Computed values

formula & space group & system & theory & remark & result & experiment \\
\hline
Ca3Au2AgAl3 & P-62m & - & PET-OMAD-S (machine-learned potential) & - & atomic volume 20.9 Å3/atom & - \\
Rb2DyYTe4 & P2/m & - & DFT-HSE06 & 4f levels left out & theoretical min. direct gap 1.97 eV; theoretical Eg^SOC 1.67 eV; theoretical SOC-corrected minimum direct gap 1.67 eV & - \\
rhombohedral AgBiSe2 & R-3m & at 3 GPa & DFT-HSE06 & - & theoretical VBM–CBM gap 0.73 eV & AgBiSe2 (P-3m1) at ambient pressure: band gap = 0.6 eV (at an unstated temperature) \\
WMoSe4 & P-6m2 & - & HSE06 + spin-orbit coupling & - & Seebeck coefficient S of the undoped material at 900 K -91 μV/K & - \\